Measured properties

Measurements on CeCuSe2 (P21/c, 16 atoms per cell, diffraction) yield a volume of the unit cell of 362 Å³.
Measurements on Fe2Ta (C14, P63/mmc, Z = 4, 298 K) yield a volume of the unit cell of 158 Å³.
Measurements on LiSn4Ru (I4/mcm, 24 atoms per cell, diffraction) yield a volume of the unit cell of 490 Å³.
Measurements on Na7Au5S6 (Pbcn, Z = 4, diffraction) yield a volume of the unit cell of 1630 Å³.
By experiment, one obtains for CsCuCl3 (α, P63/mmc, 10 atoms per cell, single crystal, 430 K, X-ray diffraction) a volume of the unit cell of 277 Å³.
By experiment, one obtains for SiC (orthorhombic 6O polytype, Cmc21, Z = 12, single crystal, single-crystal XRD) a volume of the unit cell of 248 Å³.
Measurements on K2RbTbV2O8 (P-3m1, 14 atoms per cell, diffraction) yield a volume of the unit cell of 239 Å³.
Measurements on InAsF6 (R-3, hexagonal axes, 24 atoms per cell, powder X-ray diffraction) yield a volume of the unit cell of 393 Å³.
Measurements on UAs (NaCl type, Fm-3m, 8 atoms per cell, x-ray diffraction) yield a volume of the unit cell of 193 Å³.
Measurements on LuRhSn (Fe2P type, P-62m, Z = 3, X-ray diffraction) yield a volume of the unit cell of 179 Å³.
Measurements on Cl2 (Cmce, 8 atoms per cell, 22 K, neutron powder profile refinement) yield a volume of the unit cell of 220 Å³.
Measurements on Th2Ni17 (Th2Ni17 type, P63/mmc, 38 atoms per cell) yield a volume of the unit cell of 494 Å³.
Measurements on VTc (Pm-3m, 2 atoms per cell, diffraction) yield a volume of the unit cell of 28 Å³.
Measurements on K2B2S7 (C2/c, 44 atoms per cell, diffraction) yield a volume of the unit cell of 990 Å³.
Measurements on YBiPt (F-43m, 12 atoms per cell, single crystal) yield a volume of the unit cell of 294 Å³.
By experiment, one obtains for C7H8CuIN2O (P-1, 40 atoms per cell, 153 K, diffraction) a volume of the unit cell of 447 Å³.
Measurements on CaZn2Ge2 (I4/mmm, 10 atoms per cell) yield a volume of the unit cell of 192 Å³.
By experiment, one obtains for ZrO2 (tetragonal, P42/nmc, 6 atoms per cell, 298 K, in oxidized Zr(Cr0.15Fe0.85)2 powder, XRD Rietveld) a volume of the unit cell of 66 Å³.
By experiment, one obtains for Sr3Fe2O7 (n = 2 Ruddlesden-Popper, I4/mmm, 24 atoms per cell, ceramic, 1173 K, oxygen-deficient (7-delta), in N2, X-ray powder diffraction) a volume of the unit cell of 316 Å³.
By experiment, one obtains for CaWO4 (scheelite, I41/a, Z = 4, 298 K, recovered after high-pressure laser heating, powder XRD) a volume of the unit cell of 312 Å³.
Measurements on NaCa3C2O7F3 (P32, Z = 3, diffraction) yield a volume of the unit cell of 589 Å³.
Measurements on CeNi3 (P63/mmc, Z = 6, diffraction) yield a volume of the unit cell of 355 Å³.
By experiment, one obtains for TlV3Cu5O13 (P-1, 44 atoms per cell, diffraction) a volume of the unit cell of 539 Å³.
By experiment, one obtains for SnSb4Te7 (hexagonal, tetradymite-like layered, P-3m1, 12 atoms per cell, XRD) a volume of the unit cell of 383 Å³.
By experiment, one obtains for C10H7F2N3O (P-1, Z = 2, 294 K, diffraction) a volume of the unit cell of 490 Å³.
By experiment, one obtains for CdYb2S4 (spinel, Fd-3m, 56 atoms per cell) a volume of the unit cell of 1350 Å³.
Measurements on Cu9Al4 (γ1, cubic, P-43m, 52 atoms per cell) yield a volume of the unit cell of 661 Å³.
By experiment, one obtains for BH5CSN2 (Pnma, 40 atoms per cell, diffraction) a volume of the unit cell of 449 Å³.
Measurements on Tm3Al5O12 (garnet, Ia-3d, 160 atoms per cell) yield a volume of the unit cell of 1710 Å³.
By experiment, one obtains for K3In2As3 (Cmce, 64 atoms per cell, diffraction) a volume of the unit cell of 1990 Å³.
Measurements on MgH18C6S2N4O12 (P-1, 43 atoms per cell, 298 K, diffraction) yield a volume of the unit cell of 426 Å³.
Measurements on Ni5P4 (Ni5P4 type, P63mc, 36 atoms per cell, annealed at 850 C, XRD) yield a volume of the unit cell of 441 Å³.